Simulation summary

According to TPSS, orthorhombic Ga₄BPAs₄ [No. 44] has a computed band gap of 0.33 eV.
At the DD-RSH-CAM level, rhombohedral CsBrF₆ (cesium hexafluorobromate) [No. 166] shows a computed smallest direct gap of 8.155 eV.
At the r2SCAN+rVV10 level, orthorhombic SiP [Cmc21] shows an electron mass within layers of 0.42 m_e, an electron density of states mass of 1.3 m_e, an effective density of conduction states at 300 K of 3.7e+19 per cm³, a distance to the next conduction band of 0.01 eV, a hole mass of 1.2 m_e and a hole mass within layers of 1.7 m_e.
At the r2SCAN meta-GGA level, monoclinic Cu₂Ba₆N [No. 14] shows a nearest neighbours (Ba–N) of 2.72 Å and a nearest neighbours (Ba–Cu) of 3.25 Å.
According to r2SCAN meta-GGA, tetragonal Sn₂Ag₄Sr [No. 136] has an interband ε2 (0.5 eV) of 52, an interband ε2 (0.75 eV) of 47, an interband ε2 (1 eV) of 33, an interband ε2 (1.25 eV) of 25, an interband ε2 (1.5 eV) of 20 and an interband ε2 (2 eV) of 18.
According to HSE06 hybrid DFT, triclinic C₁₆H₁₃F₆N₅O [No. 1] has a computed band gap of 4.88 eV.
At the MACE-MPA-0 (machine-learned potential) level, A15 IrV₃ shows a volume of 13.4 Å³ per atom. In experiments on it, the volume is 13.70 Å³/atom (diffraction).
At the r2SCAN with HSE06 band edges level, the 6H-SiC (0001̄)–PdSi interface (remark: this method failed its lab check) shows an electron barrier of 1.48 eV and a hole barrier of 1.43 eV.
According to r2SCAN with the coupling to phonons, rhombohedral Sc₅Li₃O₈ [No. 166] has a Sommerfeld coefficient γ in r2SCAN, with any correction for spin-orbit coupling of 14.16 mJ/(mol K²).
According to r2SCAN meta-GGA, trigonal Zn₂Rh₃Hf [No. 164] has an electrons per atom (filled shells, Hf 5d) of 2.9, a band centre from the Fermi level (filled shells, Hf 5d) of -3.32 eV, an electrons per atom (filled shells, Rh 4d) of 8.6, a band centre from the Fermi level (filled shells, Rh 4d) of -2.52 eV, an electrons per atom (filled shells, Zn 3d) of 10 and a band centre from the Fermi level (filled shells, Zn 3d) of -7.00 eV.
At the r2SCAN meta-GGA level, cubic Ni₃Hf₃As₄ [No. 220] shows an electrons per atom (filled shells, Hf 5d) of 3.0, a band centre from the valence band top (filled shells, Hf 5d) of -2.90 eV, an electrons per atom (filled shells, Ni 3d) of 8.9, a band centre from the valence band top (filled shells, Ni 3d) of -2.29 eV, an electrons per atom (filled shells, As 4s) of 1.6 and a band centre from the valence band top (filled shells, As 4s) of -11.44 eV.
According to r2SCAN meta-GGA, monoclinic Ga₄Y₂Sr₆O₁₅ [No. 5] has an electrons per atom (filled shells, Y 4d) of 1.3, a band centre from the valence band top (filled shells, Y 4d) of -2.03 eV, an electrons per atom (filled shells, Ga 4s) of 0.5, a band centre from the valence band top (filled shells, Ga 4s) of -4.84 eV, an electrons per atom (filled shells, Ga 4p) of 0.8 and a band centre from the valence band top (filled shells, Ga 4p) of -2.58 eV.
According to r2SCAN+rVV10, the tetragonal Sr₃SiO₅ (100)/cubic Tl₂PtCl₆ (100) interface has a work of separation of 0.87 J/m², a shortest distance across of 2.27 Å and an interface dipole of -2.90 eV.
According to r2SCAN with HSE06 band edges, Al replacing Zn (Al_{Zn}) in monoclinic Mo₂ZnO₇ [No. 4] (remark: further charges may be stable) has a zero phonon line (hole capture at charge 0) of 3.48 eV, a relaxation energy (hole capture at charge 0) of 0.85 eV, a mean phonon energy (hole capture at charge 0) of 90 meV, a lower bound on the Huang Rhys factor (hole capture at charge 0) of 9.5, a classical barrier to nonradiative capture (hole capture at charge 0) of 2.04 eV and an emission peak if radiative (hole capture at charge 0) of 2.64 eV.
At the r2SCAN meta-GGA level, cubic strontium germanate (211) shows a surface ionization energy of 6.52 eV.
At the r2SCAN meta-GGA level, tetragonal PdMoZrHf [No. 99] shows a volume of 18.3 Å³ per atom.
At the DFT (PBEsol) level, a neutral Se-site vacancy (V_{Se}) (site 7 of 8) in monoclinic MoNbTi₂Se₈ [No. 8] (periodic cell with 24 atoms) shows a density of states within about 0.4 eV of the Fermi level of 0.561 states/eV per atom, a net spin moment of the cell of 0.000 μB and a largest spin moment on one atom of 0.000 μB.
According to DFT (PBEsol), orthorhombic NiPtFeMn [No. 47] (at 4.5 GPa) has a lattice constant a of 3.616 Å, a lattice constant b of 3.637 Å, a lattice constant c of 3.673 Å, a density of 12.54 g/cm³, a mean distance to the nearest neighbour of 2.564 Å and a shortest distance from Pt to its first shell of neighbours of 2.564 Å.
According to r2SCAN with HSE06's shift, amorphous In₀.₀₅Ge₀.₂₁Se₀.₇₄ (remark: a learned potential made the glass; this method failed a lab check: Tauc gap, between like materials) has a computed Tauc gap of 1.649 eV.
At the DFT (PBEsol) level, LaPdZnSi2 [I-4m2] shows a lowest optical phonon at the zone centre (negative if imaginary) of 91.31 cm⁻¹.
At the r2SCAN meta-GGA level, tetragonal Th₂COTe [No. 119] shows a volume of 22.5 Å³ per atom.
At the r2SCAN with HSE06 band edges level, N replacing O (N_{O}) in tetragonal Sr₃GeO₅ [No. 130] (16g (0.16, 0.58, 0.4)) shows a transition level above valence band (+1/0) of 0.72 eV, a transition level below conduction band (+1/0) of 3.90 eV, a transition level above valence band (0/-1) of 1.48 eV and a transition level below conduction band (0/-1) of 3.15 eV.
According to revPBE, orthorhombic Ir₂S₃ (iridium(III) sulfide) [No. 60] has a formation energy of -0.28 eV per atom. As measured, it has a formation enthalpy of -56 kcal/mol (298 K).
According to sX-LDA, zinc-blende BeS [F-43m] (remark: without LO-TO splitting) has a highest zone-center phonon frequency of 594 cm⁻¹.